Task: estimate the hybrid DFT (HSE06) result for GaZn2HgCu3SiTe8 in P-4.
Answer: volume 28.3 A^3/atom

Task: estimate the r²SCAN+rVV10 result for CoCeTlS3 in P2_1/m.
Answer: volume 25.3 A^3/atom

Task: estimate the DFT (r2SCAN) result for Ti2Fe4Ga3 in P-3m1.
Answer: volume 13.1 A^3/atom

Task: estimate the DFT (r2SCAN) result for Sn2AlLa in P4/mmm.
Answer: volume 25.8 A^3/atom

Q: What does DFT (r2SCAN) give for TiNp2Tl3S6 in C2/m?
A: The volume is 25.6 A^3/atom.

Task: estimate the r²SCAN+rVV10 result for Sc3AsSe3 in I4_132 (ISPIN = 1).
Answer: volume 22.9 A^3/atom

Q: What does DFT (r2SCAN) give for FeY2La in Pnma?
A: The volume is 28.0 A^3/atom.

Task: estimate the DFT (LDA) result for AuNa4I2Cl in P2/m.
Answer: volume 26.4 A^3/atom

Q: What does r²SCAN+rVV10 give for GaYBaS4 in P2_1/m?
A: The volume is 24.5 A^3/atom.

Q: What does DFT (r2SCAN) give for In2MgCu2S5 in Cm?
A: The volume is 21.5 A^3/atom.

Q: What does DFT (r2SCAN) give for TiMnLiO4 in C2/c?
A: The volume is 10.5 A^3/atom.

Task: estimate the DFT (r2SCAN) result for Al11Mg17Ge in Cm.
Answer: volume 19.7 A^3/atom

Q: What does DFT (r2SCAN) give for Hg2Li2RbCsTe4 in Cmm2?
A: The volume is 36.2 A^3/atom.

Task: estimate the DFT (r2SCAN) result for FeMnTa2 in Fm-3m.
Answer: volume 14.2 A^3/atom

Q: What does r²SCAN+rVV10 give for Cd2PCl2 in P2_1/c?
A: The volume is 23.8 A^3/atom.
Experimentally, it has a volume of 23.90 Å³/atom (diffraction).

Q: What does PET-OMat-S (machine-learned potential) give for CoRuV6 in Pm-3 (uniaxial [001] strain of -1%)?
A: The volume is 13.0 A^3/atom.

Q: What does DFT (r2SCAN) give for BiNbTi6 in Amm2?
A: The volume is 18.2 A^3/atom.

Task: estimate the DFT (r2SCAN) result for calcium vanadate fluorapatite (V3Ca5O12F).
Answer: volume 13.6 A^3/atom
Experimentally, V3Ca5O12F (P-1) has a volume of 13.58 Å³/atom (diffraction).

Q: What does PET-OMat-S (machine-learned potential) give for LiSrN in P42/mmc?
A: The volume is 18.4 A^3/atom.

Q: What does DFT-PBEsol give for SnMn2 in I4/mmm?
A: The volume is 14.2 A^3/atom.
As measured, SnMn2 (P63/mmc) has a volume of 15.48 Å³/atom (diffraction).

Q: What does DFT (r2SCAN) give for GaBiSrO4 in Cmcm?
A: The volume is 15.9 A^3/atom.

Q: What does DFT-PBEsol give for Sn2InNi3 in Cmmm?
A: The volume is 16.8 A^3/atom.

Q: What does r²SCANh give for Ni3S4 in Fd-3m?
A: The volume is 15.6 A^3/atom.
As measured, it has a volume of 16.05 Å³/atom (diffraction).

Task: estimate the DFT (r2SCAN) result for MgIr2Sn2 in P-3m1 (-0.75% biaxial strain in the (11-20) plane).
Answer: volume 18.7 A^3/atom

Q: What does DFT-PBEsol give for CoCuYP2 in I-4m2?
A: The volume is 13.9 A^3/atom.

Task: estimate the Stillinger-Weber (force field) result for Zn3CdS3Se in P3m1.
Answer: volume 21.8 A^3/atom

Task: estimate the r²SCAN+rVV10 result for C6H22CuN4O8 in P-1.
Answer: volume 7.5 A^3/atom
In experiments on it, the volume is 7.93 Å³/atom (180 K, diffraction).

Task: estimate the DFT (r2SCAN) result for CuScTe2 in P3m1.
Answer: volume 26.0 A^3/atom

Task: estimate the MACE-MPA-0 (machine-learned potential) result for AlIn3Te6 in R3.
Answer: volume 31.4 A^3/atom

Task: estimate the DFT (r2SCAN) result for Ga3In3P5As in P3m1 (uniaxial [1-100] strain of +1%).
Answer: volume 23.5 A^3/atom

Q: What does r²SCAN+rVV10 give for C8H8CuN2O6 in P21/c?
A: The volume is 9.8 A^3/atom.

Q: What does DFT (r2SCAN) give for Sc4CuC2Bi in P-6m2?
A: The volume is 17.4 A^3/atom.